Simulation summary

1. Ga3GePd4Sr2 in P-4m2: r²SCAN modulus of the germanium nuclear quadrupole coupling e²Qq/h 28.9 MHz, maximum germanium nuclear quadrupole resonance (NQR) frequency 4.81 MHz
2. GeLi2Se3 in P21/c: HSE calculated energy band gap 2.43 eV
3. W(110) (Im-3m)/AlNbO4(001) (C2/m) junction: r2SCAN+rVV10 (remark: this method failed a lab check: work of separation) work of separation 1.33 J/m2
4. a-Ta–Nb–La–O (14.9 at.% Ta, 10.4 at.% Nb, 4.5 at.% La and 70.1 at.% O): r2SCAN+rVV10 (remark: a learned potential made the glass; this method failed its lab check; its conductivities tend to be low) Allen-Feldman thermal conductivity at 100 K 0.345 W/(m K), Allen-Feldman thermal conductivity at 150 K 0.463 W/(m K), Allen-Feldman thermal conductivity at 200 K 0.548 W/(m K), Allen-Feldman thermal conductivity at 250 K 0.610 W/(m K), Allen-Feldman thermal conductivity at 400 K 0.715 W/(m K), Allen-Feldman thermal conductivity at 500 K 0.750 W/(m K)
5. F10NaSb3 in P63: r²SCAN ⟨q_Bader⟩(Na) 0.92 e, ⟨q_Bader⟩(Sb) 2.25 e, ⟨q_Bader⟩(F) -0.77 e
6. MgRh4Sn2 in R-3m: r²SCAN E_f -0.46 eV/atom
7. TbNiGe in Pnma: r²SCAN calculated density 9.09 g/cm^3, N(EF) 0.586 per eV per atom
8. Co3Ta in I4/mmm: r²SCAN tantalum 5d occupation number per atom 4.1, occupied Ta 5d band centre relative to EF -3.41 eV, cobalt 3d occupation number per atom 7.8, occupied Co 3d band centre relative to EF -2.37 eV
9. palmierite-type barium orthovanadate, p-type carriers: r2SCAN with spin–orbit coupling max. power factor/τ (T = 300 K) 13 ×10¹⁰ W/(m K² s), max. power factor/τ (T = 600 K) 19 ×10¹⁰ W/(m K² s), max. power factor/τ (T = 900 K) 19 ×10¹⁰ W/(m K² s)
10. HfI2Te2 in P-1: PET-MAD-S 1.6+D3(BJ) (machine-learned potential) lowest optical-branch frequency at the BZ center (negative for an imaginary mode) 45.81 cm-1
11. dicalcium manganate in Cmce: r2SCAN+U first-order pressure coefficient of the electronic gap 30.4 meV/GPa, calculated hydrostatic deformation potential of the gap (dE_g/dlnV) -4.75 eV, calculated direct-gap volume deformation potential aV -4.75 eV, volume scaling exponent of the magnetic moment 0.44, bulk modulus 156 GPa
12. CaRh2Zn3 in P6/mmm: r²SCAN E_f -0.50 eV/atom
13. AlO4W in C2/m: r²SCAN calculated energy band gap 1.41 eV
14. Be2CuGaS4 (110) surface in I-42m: r²SCAN surface energy 0.61 J/m2
15. AsGaSZn in R3m, self-localized electron: r²SCAN (remark: no self-trapped carrier was found) energy gain of the trapped state over the delocalized state 0.00 eV
16. scheelite-structured LiYF4(112) with a CoAl(110) overlayer: r2SCAN+rVV10 (remark: this method failed a lab check: a work of adhesion's change between two substrates) work of separation 0.54 J/m2, W_adh (upper limit 2 × metal surface energy) 0.54 J/m2, equilibrium contact angle 143 °
17. Nb2O13Te4 in P-1: r²SCAN bulk modulus B 44 GPa
18. Cd3Pt in I4/mmm: GGA-PBEsol cell volume per atom 18.0 Å3/atom
19. LaNi2ScSn2 in P-3m1: r²SCAN DOS(EF) (with SOC) 0.41 per eV per atom
20. BiIn8Sb in P-3m1, 2/2 superlattice: HSE (remark: doubtful: it includes the strain energy of another functional's geometry) E_f 0.03 eV/atom
21. Au2Nb3Ti3 in R32: HSE calculated energy band gap 0.00 eV
22. Au2Ca8Rh in C2/m: r²SCAN plasma energy ħω_p 2.93 eV, Fermi velocity vF (rms) 3.87 ×10⁵ m/s, product of resistivity and mean free path 24.3 ×10⁻¹⁶ Ω m², minimum plasma frequency 2.65 eV, highest plasma frequency ωp in any direction 3.39 eV, ρ0λ along the best axis 19.1 ×10⁻¹⁶ Ω m²
23. Ge2Rh in Fm-3m: GGA-PBEsol E_f -0.35 eV/atom
24. Hf2MnNa2Te6 in C2/m: r2SCAN+rVV10 energy above the hull (EAH) 24 meV per atom, cohesive energy 4.04 eV/atom, calculated density 6.17 g/cm^3, SOC-corrected formation energy -0.935 eV/atom
25. In3AlO6 in P-6m2, (11-20) surface, 6.8 Å film: HSE mean NN distance 1.965 Å, film thickness (nucleus to nucleus) 5.805 Å, shortest nearest-neighbor distance 1.757 Å
26. Na2SrGeS4 in R3c: LAK unit cell dimension a 23.706 Å, lattice parameter c 6.983 Å [observed: a = 23.543, c = 6.946 Å (296 K, diffraction)]
27. CrMgO7P2 in C2: r2SCAN+U electron DOS effective mass 5.9 m_0, effective density of states in the conduction band at room temperature 3.6e+20 per cm³, E(next same-spin CB) − E(lowest CB) 1.53 eV, mh 14 m_0, hole DOS effective mass 11 m_0, VB effective density of states at room temperature 9e+20 per cm³
28. AsHfTe in Immm: r2SCAN+D4 cell volume per atom 22.3 Å3/atom
29. tetragonal BaTiO3 in P4mm, Hf on Ba's site: DD-RSH-CAM (remark: further charges may be stable; By its imaginary polar vibration the perfect crystal would distort at 0 K, and these numbers are for the undistorted form) luminescence band width at room temperature for capture of a hole by the defect with charge +1 0.77 eV
30. Ag(001) on C-ended WC(0001) (tungsten carbide structure): r2SCAN+rVV10 work of separation 2.80 J/m2, W_adh (upper limit 2 × metal surface energy) 2.59 J/m2, equilibrium contact angle 0 °, interfacial distance 1.69 Å
31. FeNiPt2 in Pmmm: r²SCAN elastic stiffness constant C44 123 GPa, elastic stiffness constant C55 62.6 GPa, elastic stiffness constant C66 115 GPa
32. Y2RhIrGe2 in Pmc21: r²SCAN modulus of elasticity in shear 66.5 GPa, Young's modulus of elasticity 171 GPa, Poisson's ratio ν 0.29, calculated density 9.16 g/cm^3, bulk modulus 135 GPa, universal anisotropic index 0.36